First-principles data

Q: What does vdW-DF-C09 give for Sb substituting for Si in Y3Ag3Si2Ge (space group P31m) (1 in 6)?
A: The density of states within about 0.4 eV of the Fermi energy is 0.237 states/eV per atom.

Task: estimate the HSE06 result for B20 NiSi.
Answer: computed band-gap energy 0.00 eV
When NiSi (Pnma) is measured, the band gap is 0 eV (a metal, no gap).

Task: estimate the r2SCAN+U result for orthorhombic MoLi$_5$Br$_8$ (space group Cmmm).
Answer: hole mass along the a-axis 12 m_e and hole mass parallel to the c-axis 23 m_e

Task: estimate the r2SCAN result for monoclinic Mg$_3$SeS$_2$ (space group Cc).
Answer: closest Mg–S contact distance 2.45 Å and closest Mg–Se contact distance 2.55 Å

Q: What does PBEsol give for Cd3Hg2S4Te (space group Imm2) (at 2 GPa)?
A: The lowest zone-center optical phonon frequency (negative if imaginary) is 11.82 cm^-1.

Task: estimate the r2SCAN+U result for orthorhombic NiLiGeO$_4$ (space group Imma).
Answer: Ni atomic magnetic moment μ(Ni) 0.99 μB

Q: What does HSE06 give for Sr3Fe2GeO9 (space group P-3m1)?
A: The computed band gap in one spin channel is 2.37 eV.

Q: What does BEEF-vdW give for defect chalcopyrite HgGa2S4 (space group I-4)?
A: The volume is 24.0 A^3/atom.
Measurements on HgGa2S4 (I-4) find a volume of 22.21 Å³/atom (diffraction).